With vdW-DF3-opt2, we obtain for Bi12SiO20 (space group I23) a lattice constant a of 10.124 Å. When it is measured, a = 10.103 Å (single crystal).
Calculations on InGaScAsS3 (space group Cm, No. 8) with DFT-r2SCAN (remark: doubtful: two programs disagree under PBEsol) yield a lattice constant a of 13.90 Å.
With DFT-r2SCAN, we obtain for CuC2N3 (space group Pnma, No. 62) (at 8 GPa) a lattice constant a of 15.14 Å, a lattice constant b of 3.086 Å, a lattice constant c of 5.393 Å, a density of 3.415 g/cm³, a mean distance to the nearest neighbour of 1.297 Å and a shortest distance from C to its first shell of neighbours of 1.169 Å.
Calculations on sphalerite-type CuF with DFT-PBE yield a lattice constant a of 4.877 Å.
Calculations on Ti3FeTe6 (space group R-3, No. 148) with DFT-r2SCAN yield a lattice constant a of 6.598 Å, a lattice constant c of 18.81 Å, a density of 6.778 g/cm³ and a mean distance to the nearest neighbour of 2.670 Å.
With DFT-r2SCAN, we obtain for lapieite (CuNiSbS3) (+0.5% biaxial strain in the (001) plane) a lattice constant a of 4.924 Å, a lattice constant b of 7.474 Å, a lattice constant c of 12.28 Å, a density of 5.001 g/cm³, a mean distance to the nearest neighbour of 2.278 Å and a shortest distance from Cu to its first shell of neighbours of 2.268 Å. Experiment gives CuNiSbS3 (P212121) a = 4.9, b = 7.422, c = 12.508 Å (X-ray diffraction, on the paper's own axes). Experiment gives unstrained CuNiSbS3 (lapieite, P212121) a density of 4.966 g/cm³ (calculated from X-ray cell).
Calculations on LaIrGa3 (space group Fmm2) with DFT-r2SCAN yield a lattice constant a of 6.153 Å, a lattice constant b of 6.163 Å, a lattice constant c of 10.50 Å, a density of 9.016 g/cm³, a mean distance to the nearest neighbour of 2.618 Å and a mean distance from La to its 16 nearest neighbours of 3.363 Å.
With DFT-r2SCAN, we obtain for SnGe3 (space group P-4m2, No. 115) a lattice constant a of 4.171 Å, a lattice constant c of 5.928 Å, a density of 5.420 g/cm³, a mean distance to the nearest neighbour of 2.530 Å, a shortest distance from Sn to its first shell of neighbours of 2.620 Å and a longest distance from Sn to its first shell of neighbours of 2.620 Å.
With DFT-r2SCAN, we obtain for wolframite-type MgMoO4 (-3.6% biaxial strain in the (001) plane) a lattice constant a of 4.521 Å, a lattice constant b of 5.495 Å, a lattice constant c of 5.014 Å, a density of 4.913 g/cm³, a mean distance to the nearest neighbour of 1.845 Å and a shortest distance from O to its first shell of neighbours of 1.767 Å.
Calculations on chalcopyrite CdSiAs2 (space group I-42d, No. 122) with PBE+D3 yield a lattice constant a of 5.900 Å and a lattice constant c of 10.910 Å. As measured, it has a = 5.884, c = 10.882 Å (chalcopyrite, 298 K).
Calculations on a Bi substitutional on Sn (Bi(Sn)) (9-fold site) in La10Sn4O3 (space group I4/mmm, No. 139) (1 in 8) with DFT-r2SCAN yield a lattice constant a of 5.007 Å, a lattice constant c of 37.30 Å, a mean distance from the doped site to its 9 nearest neighbours of 3.519 Å and a change in volume per atom of 0.086 %.
With DFT-r2SCAN, we obtain for SnSi7C2Ge6 (space group R3m, No. 160) (+0.8% biaxial strain in the (0001) plane) a lattice constant a of 3.815 Å, a lattice constant c of 74.17 Å, a density of 4.130 g/cm³, a mean distance to the nearest neighbour of 2.235 Å, a shortest distance from Ge to its first shell of neighbours of 2.355 Å and a longest distance from Ge to its first shell of neighbours of 2.644 Å.
With r²SCAN+D3, we obtain for columbite MgNb2O6 a lattice constant a of 14.177 Å, a lattice constant b of 5.691 Å and a lattice constant c of 5.013 Å. When it is measured, a = 14.188, b = 5.7, c = 5.033 Å (diffraction, on the paper's own axes).
Calculations on Ca2GeSiN4 (space group I-4, No. 82) with DFT-r2SCAN yield a lattice constant a of 5.328 Å, a lattice constant c of 7.066 Å, a density of 3.922 g/cm³ and a mean distance to the nearest neighbour of 1.935 Å.
Calculations on Mg2SeTe (space group P4/mmm, No. 123) with DFT-r2SCAN yield a lattice constant a of 4.054 Å, a lattice constant c of 5.711 Å, a density of 4.515 g/cm³ and a mean distance to the nearest neighbour of 2.855 Å.
With DFT-PBEsol, we obtain for Sr substituting for Ba in Ba2Pd3AuIn4 (space group C222) (1 in 6) a lattice constant a of 6.818 Å, a lattice constant b of 6.788 Å, a lattice constant c of 10.46 Å, a mean distance from the doped site to its 18 nearest neighbours of 3.608 Å and a change in volume per atom of -0.829 %.
Calculations on rock-salt CrN (space group Fm-3m, No. 225) with DFT-PBEsol (remark: not the ground state) yield a lattice constant a of 4.051 Å. Measurements on it find a = 4.15 Å (cubic rock salt, 300 K).
With DFT-r2SCAN, we obtain for a Ti substitutional on Mo (Ti(Mo)) in W3MoSi8 (space group P4/mmm, No. 123) (1 in 4) a lattice constant a of 3.207 Å, a lattice constant c of 15.66 Å, a mean distance from the doped site to its 10 nearest neighbours of 2.605 Å and a change in volume per atom of 0.150 %.
Calculations on La2ZrS5 (space group Pnma, No. 62) with DFT (LDA) yield a lattice constant a of 11.192 Å, a lattice constant b of 8.145 Å and a lattice constant c of 7.243 Å. Experiment gives it a = 11.478, b = 8.201, c = 7.38 Å (100 K, diffraction, on the paper's own axes).
With DFT-r2SCAN, we obtain for NiSi (space group Pmmn, No. 59) a lattice constant a of 2.968 Å, a lattice constant b of 3.267 Å, a lattice constant c of 4.668 Å, a density of 6.368 g/cm³, a mean distance to the nearest neighbour of 2.333 Å and a shortest distance from Ni to its first shell of neighbours of 2.333 Å. Experiment gives it a = 3.021 Å (synchrotron powder XRD, on the paper's own axes). Experiment gives NiSi (B31 (MnP type), Pnma) a density of 5.86 g/cm³.
Calculations on RhAg3Zn4 (space group P4/mmm, No. 123) with DFT-r2SCAN yield a lattice constant a of 3.066 Å, a lattice constant c of 12.70 Å, a density of 9.570 g/cm³, a mean distance to the nearest neighbour of 2.666 Å and a shortest distance between two atoms of 2.578 Å.
With DFT-HSE06, we obtain for Cd4SeTe3 (space group Pm) (-1% biaxial strain in the (001) plane) a lattice constant a of 7.395 Å, a lattice constant b of 4.519 Å, a lattice constant c of 7.984 Å, a density of 5.672 g/cm³, a mean distance to the nearest neighbour of 2.744 Å and a shortest distance from Te to its first shell of neighbours of 2.805 Å.
Calculations on a Si substitutional on Ni (Si(Ni)) in awaruite (Ni3Fe) (1 in 24) with DFT-r2SCAN yield a lattice constant a of 3.517 Å, a mean distance from the doped site to its 12 nearest neighbours of 2.489 Å and a change in volume per atom of 0.249 %.
Calculations on MnCo4Ga3 (space group Pmmm) (+1.6% biaxial strain in the (100) plane) with DFT-PBEsol yield a lattice constant a of 2.821 Å, a lattice constant b of 4.065 Å, a lattice constant c of 8.130 Å, a density of 8.903 g/cm³, a mean distance to the nearest neighbour of 2.456 Å and a shortest distance from Mn to its first shell of neighbours of 2.468 Å.